[HSE06] AlBO3 (aluminum orthoborate) (C2/c): HSE06 main Raman peak position in the region above 50 cm⁻¹ = 615 cm-1, HSE06 differential Raman cross section per unit volume of the most intense peak above 50 cm⁻¹ = 3.8 10⁻⁹ per cm and steradian, HSE06-calculated total Raman efficiency S_tot for shifts above 50 cm⁻¹ without LO lines = 14.8 10⁻⁹ per cm and steradian, fraction of the total integrated Raman intensity in the strongest peak (HSE06) = 26 %, ω_max(Γ) in HSE06 without LO-TO splitting = 1109 cm-1
[r²SCAN+rVV10] C10H22Cl2CuN2O8S2 (P-1): opposite-spin valence band edge below the VBM = 1.38 eV, absolute difference between majority- and minority-spin CBM energies = 2.83 eV
[r2SCAN] BaGeF4 (Amm2): frequency of the lowest Γ-point optical mode (negative values denote imaginary frequencies) = 59.41 cm-1, mean electronic dielectric constant ε∞ = 2.509, static refractive index n(0) averaged over directions = 1.584
[r2SCAN] TiV2Ir (F-43m): local magnetic moment on Ir = 0.12 μB
[MACE-MPA-0 (machine-learned potential)] Sr2Ag6AlGa3 (P-6m2): bulk modulus B = 52 GPa
[r²SCAN with HSE06 band edges] beta-NaFeO2-type magnesium tin nitride, tin on the magnesium site (Sn_Mg), in equilibrium with the phases into which the crystal would decompose (remark: further charges may be stable): defect formation energy ΔHD,q (q = +2, EF = EV) = -2.28 eV, defect formation energy ΔHD,q (q = +1, EF = EV) = -0.13 eV, defect formation energy ΔHD,q (q = 0, EF = EV) = 2.11 eV
[r2SCAN] BaSnSi2O6 (Cmcm): rms atomic displacement of barium per Cartesian direction at 298 K = 0.086 Å, rms atomic displacement of tin per Cartesian direction at 298 K = 0.079 Å, rms atomic displacement of silicon per Cartesian direction at 298 K = 0.072 Å, rms atomic displacement of oxygen per Cartesian direction at 298 K = 0.101 Å
[r2SCAN] ZnAlBS4 (I-4): static dielectric constant ε0 = 7.7
[r2SCAN] erlichmanite (osmium disulfide): mean atomic volume = 14.9 Å^3/atom; vs lab value: volume = 14.79 Å³/atom (diffraction)
[HSE06 + SOC] rock-salt BaTe (Fm-3m), electrons: thermopower at 600 K for a doping level of 1e+18 cm⁻³ = -575 μV/K, thermopower at 600 K for a doping level of 1e+19 cm⁻³ = -377 μV/K, thermopower at 600 K for a doping level of 1e+20 cm⁻³ = -189 μV/K, thermopower at 600 K for a doping level of 1e+21 cm⁻³ = -57 μV/K
[r²SCAN+D3(BJ)] InSbSe3 (Cmc21), +1.5% uniaxial strain along [100]: maximum first-shell bond length around selenium = 3.068 Å, mean transverse normal strain = -0.633 %
[r²SCAN+U] KCdPuBr6 (P-31c): ΔEf = -1.68 eV/atom
[r²SCAN+U+rVV10] W5Re2O22 (P-1): mean atomic volume = 13.5 Å^3/atom
[r2SCAN] Mg3Pt (P63/mmc) (remark: metallic, and in good metals electrons carry most of the heat): K/G = 3.07, P-wave velocity VP = 4.33 km/s, S-wave velocity VS = 2.06 km/s, average acoustic velocity = 2.32 km/s, Debye temp. = 259 K, glass limit of κ_lat = 0.66 W/m·K
[r²SCAN+rVV10] Cs2CaThTe4 (P2/m) (remark: without LO-TO splitting): maximum zone-center phonon frequency (no LO-TO splitting) = 180 cm-1
[r2SCAN] MgAg4Ga (P4/mmm): partial DOS of Ag 4d states at EF per eV and Ag atom = 0.038, partial DOS of Ga 4s states at EF per eV and Ga atom = 0.10, partial DOS of Ga 4p states at EF per eV and Ga atom = 0.37
[r²SCAN0] B2 HoRh: ΔEf = -1.18 eV/atom; vs lab value: formation enthalpy = -174 kJ/mol (298 K, high temperature calorimetry)
[r2SCAN] BaCu8P4 (I4/m): stiffness coefficient c16 = 9.2 GPa
[r2SCAN] ScHf5P6 (C2/m): reflectance trough wavelength = 600 nm, reflectance at the dip = 35 %
[r2SCAN] Li2In2GeS6 (Cc): hole effective mass at 15° from the a axis = 1.0 m_0, effective hole mass parallel to b = 1.6 m_0, hole effective mass at 15° from the c* axis = 2.5 m_0
[r²SCAN+rVV10] AlOCl (aluminum oxychloride) (Pmmn): mean atomic volume = 14.7 Å^3/atom; vs lab value: volume = 16.71 Å³/atom (diffraction)
[r2SCAN] Sc6Mg2C(331) surface (Fm-3m): surface energy σ = 1.33 J/m2
[HSE06 + SOC] Zn2AlO2N (Cmc21), free holes: thermopower at 300 K for a doping level of 1e+18 cm⁻³ = 582 μV/K, thermopower at 300 K for a doping level of 1e+19 cm⁻³ = 385 μV/K, thermopower at 300 K for a doping level of 1e+20 cm⁻³ = 197 μV/K, thermopower at 300 K for a doping level of 1e+21 cm⁻³ = 85 μV/K
[r²SCAN shifted to the HSE06 gap] Tl2SnO3 (Pnma): calculated onset–gap separation (E_onset − E_gap) = 0.40 eV, lowest photon energy with direct absorption coefficient α_dir ≥ 10 μm⁻¹ = 2.35 eV, direct optical absorption coefficient α at λ = 589 nm = 0.11 per μm, ideal PCE at 0.5 μm absorber thickness (direct transitions only) = 15.6 %
[r2SCAN] In3AlP3As (P3m1): ΔEf = -0.43 eV/atom
[LDA] Al3Sb2Se (Immm), on the lattice of Sc3Sb2Se: calculated bandgap = 0.00 eV
[PBEsol] MnRh2Al4 (P4/mmm), on the lattice of MnRh2Cd4: net magnetization = 0.00 μB/atom
[r²SCAN + SOC] Y2Ge2O7 (yttrium pyrogermanate) (C2/m), free holes: peak thermoelectric power factor per relaxation time at 300 K = 13 ×10¹⁰ W/(m K² s), peak thermoelectric power factor per relaxation time at 600 K = 19 ×10¹⁰ W/(m K² s), peak thermoelectric power factor per relaxation time at 900 K = 21 ×10¹⁰ W/(m K² s)
[r2SCAN] Ti8Mo2Ir (C2/m): mean Bader basin volume V_Bader of Ti = 12.4 Å³, mean Bader basin volume V_Bader of Mo = 24.3 Å³, mean Bader basin volume V_Bader of Ir = 29.6 Å³
[r2SCAN] La5Ir19P12 (P-62m): mean Bader basin volume V_Bader of La = 18.1 Å³, mean Bader basin volume V_Bader of Ir = 17.2 Å³, mean Bader basin volume V_Bader of P = 12.7 Å³
[DD-r²SCANH] Cs2GeSe3 (C2/m), neutral selenium-site vacancy (V_Se) (site 1 of 3), 36-atom cell: calculated largest eigenvalue gap in the neighborhood of the Fermi level = 3.264 eV, calculated HOMO-LUMO energy gap ΔEHL = 3.264 eV
[HSE06] FeCo3Ni (P21/m): net magnetization = 1.90 μB/atom